1. rhombohedral Ba2TaMoO6 (R-3m): r²SCAN ρ 7.79 g/cm^3, cohesive energy 6.44 eV per atom
2. monoclinic CuHgO2 (C2/m): r2SCAN+rVV10 largest atom-resolved magnetic moment 0.60 μ_B, saturation magnetic polarisation Js 0.00 T, energy advantage of parallel spin alignment over the best alternative arrangement -31 meV per magnetic atom
3. orthorhombic ReCoP (Pnma): BEEF-vdW ρ 12.80 g/cm^3, D(EF) 0.96 per eV per atom
4. tetragonal BiGaO3 (P4mm): HSE06 theoretical band-gap energy 2.96 eV
5. orthorhombic KCuMn3S4 (Ima2): PBE ρ 3.11 g/cm^3, energy relative to the most stable decomposition products -10 meV atom⁻¹, cohesive energy 3.89 eV per atom
6. D022 VAl3 (I4/mmm), -2.4% uniaxial strain along [110], other dimensions held: PBEsol (remark: doubtful) DOS near EF (about ±0.2 eV) 0.196 states/eV per atom
7. L10 TiAl, +1.5% isotropic strain within the (001) plane: PBEsol lowest optical-branch frequency at the BZ center (negative for an imaginary mode) 272.6 1/cm, phonon resistivity ρph perpendicular to c at T = 300 K 17.22 micro-ohm cm, phonon-limited resistivity along the c axis at 300 K 28.94 micro-ohm cm, e-ph coupling constant 0.431, electron mean free path at 300 K 5.088 nm [measured: unstrained TiAl (phase not stated): resistivity = 48.5 μΩ cm (fused sample)]
8. layered LiCoO2: QSGW theoretical band-gap energy 4.53 eV
9. monoclinic Sr3GeS4 (Cm): r2SCAN+rVV10 ρ 3.66 g/cm^3, energy relative to the most stable decomposition products 56 meV atom⁻¹, cohesive energy 4.69 eV per atom
10. Zr6BePb2 (P-62m): PBE ρ 8.06 g/cm^3, energy relative to the most stable decomposition products -22 meV atom⁻¹, cohesive energy 5.40 eV per atom, D(EF) 1.02 per eV per atom
11. tetragonal RuO2 (P4_2/mnm), (001) biaxial strain, ε∥ = +3%, ε⊥ = 0: PBEsol DOS near EF (about ±0.2 eV) 0.657 states/eV per atom, Drude ħω_p (rms average over x, y and z) 3.483 eV, bare in-plane plasma frequency ωp,ab 3.463 eV, c-axis unscreened plasma energy 3.523 eV, direction-averaged ρλ 11.80 10⁻¹⁶ Ω m², in-plane ρλ product 12.22 10⁻¹⁶ Ω m² [measured: RuO2 (P42/mnm): plasma energy = 3.16 eV (in the basal plane, for light polarised along a, at 10 K and at room temperature, from optical reflectivity, on a single crystal); unstrained RuO2 (P42/mnm): plasma energy = 5.22 eV (Drude term of Drude-Lorentz fit, bulk)]
12. tetragonal ordered CdS0.5Se0.5 (P-4m2): AM05 theoretical Eg (direct) 0.724 eV